cubic GaP: calculated and measured properties

Entropy at 300 K. Calculations give 51.64 J/(K mol GaP) with DFT-LDA, 50.88 J/(K mol GaP) with DFT (r2SCAN), 54.14 J/(K mol GaP) with PET-OMAD-S (machine-learned potential) and 52.42 J/(K mol GaP) with DFT (PBEsol). Experiment gives 12.5 cal/(mol K) (standard entropy, 298 K).

Lattice constant a. Calculations give 5.555 Å with RPBE, 5.484 Å with rev-vdW-DF2, 5.436 Å with r2SCAN0, 5.505 Å with DFT (PBE), 5.462 Å with PBE0, 5.451 Å with DFT (r2SCAN), 5.395 Å with DFT-LDA, 5.428 Å with r2SCAN+D3, 5.437 Å with DFT (PBEsol), 5.465 Å with hybrid DFT (HSE06), 5.448 Å with r2SCANh, 5.42 Å with revPBE+D3, 5.457 Å with vdW-DF-cx and 5.478 Å with optB86b-vdW. Experiment gives 5.451 Å (cubic, 300 K).

Bulk modulus. Calculations give 84.54 GPa with WC, 71.13 GPa with SevenNet-0 (machine-learned potential), 76.57 GPa with DFT (PBE), 90.3 GPa with r2SCAN+D4, 90.85 GPa with r2SCAN+D3(BJ), 92.8 GPa with HSEsol, 82.07 GPa with PET-OMat-S+D3(BJ) (machine-learned potential), 91.8 GPa with RPA, on the r2SCAN structure, 84.9 GPa with DFT (PBEsol), 87.2 GPa with hybrid DFT (HSE06), 89.96 GPa with DFT-LDA, 94 GPa with r2SCAN0, 88 GPa with DFT (r2SCAN) and 78.3 GPa with rev-vdW-DF2. In the lab it is 88 GPa (293 K), 91 GPa (zincblende), 89.3 GPa and 88.2 GPa (zincblende, ultrasonic).

LO phonon. Calculations give 402 cm⁻¹ with hybrid DFT (HSE06), 373 cm⁻¹ with RPBE, 416 cm⁻¹ with HSE06+D3, 389 cm⁻¹ with DFT (PBEsol), 390 cm⁻¹ with B3LYP, 412 cm⁻¹ with r2SCAN0, 405 cm⁻¹ with PBE0, 397 cm⁻¹ with DFT (r2SCAN), 395 cm⁻¹ with DFT-LDA, 379 cm⁻¹ with DFT (PBE), 402 cm⁻¹ with r2SCAN+D3, 401 cm⁻¹ with revPBE+D3, 392 cm⁻¹ with PBE+D3 and 408 cm⁻¹ with HSEsol. Experiment gives 403 cm⁻¹ (zincblende, Raman), 402 cm⁻¹ (zincblende, single crystal, 20 K, Raman scattering) and 405.4 cm⁻¹ (single crystal, Raman scattering).

Highest zone-center phonon (calculated without LO-TO splitting). Calculations give 357 cm⁻¹ with PBEsol, harmonic, on the crystal relaxed again in that, 365.1 cm⁻¹ with DFT-LDA, 360 cm⁻¹ with r2SCAN, harmonic, 371 cm⁻¹ with RPBE+D4, 347.5 cm⁻¹ with PET-OMAD-S (machine-learned potential), 364.2 cm⁻¹ with r2SCAN+D3(BJ)-ATM, 362 cm⁻¹ with hybrid DFT (HSE06), 364 cm⁻¹ with PBE0, 344.9 cm⁻¹ with DFT (PBE), 361.8 cm⁻¹ with DFT (r2SCAN), 371 cm⁻¹ with r2SCAN0, 289.8 cm⁻¹ with SevenNet-l3i5 (machine-learned potential), 349 cm⁻¹ with rev-vdW-DF2 and 330.6 cm⁻¹ with MACE-MPA-0 (machine-learned potential). Measurements give 367 cm⁻¹ (zinc blende, Raman spectroscopy) and 364.8 cm⁻¹ (far-infrared ellipsometry).

Heat capacity at 300 K. Calculations give 43.5 J/(K mol GaP) with DFT (r2SCAN), 43.6 J/(K mol GaP) with first-order quasi-harmonic phonons in HSE06 (with r2SCAN's k-mesh correction), 43.6 J/(K mol GaP) with r2SCAN, quasi-harmonic to first order, at constant pressure, with the electrons' part, if any, 43.4 J/(K mol GaP) with a learned potential, quasi-harmonic to first order, at constant pressure, without any electrons' part, on a structure that the potential relaxed and DFT didn't, 43.76 J/(K mol GaP) with DFT (PBEsol), 43.8 J/(K mol GaP) with PBEsol, quasi-harmonic to first order, at constant pressure, 44.02 J/(K mol GaP) with PET-OMAD-S (machine-learned potential) and 43.5 J/(K mol GaP) with DFT-LDA. Measurements give 44.1 J/(mol K) (heat capacity, zincblende, 298.15 K), 43.2 J/(mol K) (heat capacity, 300 K), 43.87 J/(mol K) (heat capacity, 298 K) and 43.8 J/(mol K) (heat capacity, cubic).

C11. Calculations give 144 GPa with r2SCAN+rVV10, 144.7 GPa with r2SCAN+D4, 135 GPa with revPBE+D3, 143 GPa with DFT (r2SCAN), 113 GPa with BLYP, 105.3 GPa with GFN1-xTB (tight binding), 148 GPa with HSEsol, 141 GPa with hybrid DFT (HSE06), 142.8 GPa with DFT-LDA, 125 GPa with DFT (PBE), 135.1 GPa with WC, 134.4 GPa with DFT (PBEsol), 126.9 GPa with PBE+D3 and 143 GPa with PBE0. In the lab it is 141.2 GPa (zincblende, single crystal, 300 K, n-type, 1-8e16 cm-3), 143.6 GPa (single crystal, Brillouin scattering) and 140.5 GPa (zinc blende, 300 K).

C44. Calculations give 63.28 GPa with PBE+D3, 62.73 GPa with PET-OMat-S (machine-learned potential), 71.48 GPa with rSCAN, 60.09 GPa with PET-OMAD-S+D3(BJ) (machine-learned potential), 68.3 GPa with SCAN, 68.65 GPa with PBE+D4, 64.41 GPa with DFT (PBE), 72.4 GPa with hybrid DFT (HSE06), 74 GPa with HSEsol, 73.4 GPa with PBE0, 73.2 GPa with DFT (r2SCAN), 69.2 GPa with OFR2, 75.81 GPa with r2SCAN+D3(BJ) and 71.33 GPa with DFT-LDA. Measurements give 70.47 GPa (zincblende, single crystal, 300 K, n-type, 1-8e16 cm-3), 71.6 GPa (293 K), 71.43 GPa and 70.33 GPa (single crystal, 300 K).

Static dielectric constant. Calculations give 11.27 with r2SCAN+D3(BJ)-ATM, 12.46 with DFT-LDA, 12.92 with PW91, 12.66 with DFT (PBEsol), 10.8 with PBE0, 12.93 with DFT (PBE), 10.4 with r2SCAN0, 11 with hybrid DFT (HSE06), 10.9 with HSEsol, 11.2 with r2SCAN+D3, 12.9 with revPBE, 13.9 with BLYP, 11.3 with r2SCAN+rVV10 and 11.4 with DFT (r2SCAN). Experiment gives 11.1 (zincblende, 298 K) and 10.75 (low temperature).

Formation energy. Calculations give -0.37 eV/atom with revTPSS, -0.53 eV/atom with the RPA on formation and cohesion (on r2SCAN's orbitals), -0.526 eV/atom with DFT (r2SCAN), -0.508 eV/atom with HSEsol, -0.418 eV/atom with rVV10, -0.521 eV/atom with hybrid DFT (HSE06), -0.536 eV/atom with PBE0, -0.524 eV/atom with r2SCAN+D4, -0.521 eV/atom with PET-MAD (a learned potential that was trained on r2SCAN), at its own relaxed structure and not DFT's, -0.415 eV/atom with DFT-LDA, -0.53 eV/atom with RPA, on the r2SCAN structure, -0.518 eV/atom with PET-OMATPES (a learned potential that was trained on r2SCAN), at its own relaxed structure and not DFT's, -0.423 eV/atom with DFT (PBE) and -0.406 eV/atom with DFT (PBEsol). In the lab it is -100 kJ/mol, or -0.53 eV/atom (formation enthalpy, 298 K, thermochemical tables) and -102 kJ/mol, or -0.529 eV/atom (formation enthalpy, cubic).